DFT results

Formula & Space group & System & measured & Method & Result \\
\hline
rhombohedral Au & R-3m & - & Au (Fm-3m): volume 16.96 Å³/atom (diffraction) & optPBE-vdW & V/N 18.3 Å³/atom \\
CoSbS3 & Pnma & at 600 K & - & DFT (r2SCAN) & κ_lat (a axis) 0.85 W m⁻¹ K⁻¹; κ_lat (b axis) 3.7 W m⁻¹ K⁻¹; κL,c 0.62 W m⁻¹ K⁻¹ \\